DFT results

r2SCAN+rVV10 run on RbKTe (space group P4/nmm, No. 129) finished: volume = 43 Å³/atom
r2SCAN+rVV10 run on Sr2CuO2Br (space group R-3m, No. 166) finished: volume = 22 Å³/atom; vs experiment: volume 22.21 Å³/atom (diffraction)
r2SCAN meta-GGA run on Ba2Pd2Al (space group Fdd2, No. 43) finished: volume = 27 Å³/atom
r2SCAN meta-GGA run on 3R-LaCuO2 finished: volume = 18 Å³/atom; vs experiment: volume 18.10 Å³/atom (diffraction)